First-principles data

HSE predicts that trigonal SrCdSbH (space group P3m1, no. 156) has a computed band gap of 1.73 eV.
HSE gives the (100) surface of tetragonal Zr2WGe2 (space group P4/mbm, no. 127) (10.2 Å slab) a computed band gap of 0.00 eV.
r²SCAN gives tetragonal TaCu3 (space group P4/mmm, no. 123) a computed band gap of 0.00 eV.
GGA-PBEsol gives rhombohedral ZrAs (space group R3m, no. 160) a computed band gap of 0.00 eV. Experiment gives ZrAs (P63/mmc) a band gap of 0 eV (metallic, no gap).
r²SCAN gives monoclinic CaSb2S3O (space group Cm, no. 8) a computed band gap of 1.75 eV.
HSE predicts that K2TlIn9Ga6O24 (space group P-3m1) has a computed band gap of 2.10 eV.
r2SCAN+SOC predicts that ZrFe4Pd (space group F-43m) has a computed band gap of 0.00 eV.
HSE predicts that tetragonal AgCu2SbSe4 (space group I-4, no. 82) has a computed band gap of 0.00 eV.
HSE predicts that monoclinic Li2CuNpS4 (space group P2/m, no. 10) has a computed band gap of 0.34 eV.
HSE predicts that orthorhombic ordered Sn0.5Si0.5PbO4 (space group Immm, no. 71) has a computed band gap of 1.40 eV.
HSE predicts that trigonal CdMn2Br6 (space group P-31m, no. 162) has a computed band gap of 4.05 eV.
rVV10 predicts that triclinic C26H10N4Se4 (space group P-1, no. 2) (constrained to the C26H10N4S4 lattice) has a computed band gap of 0.22 eV.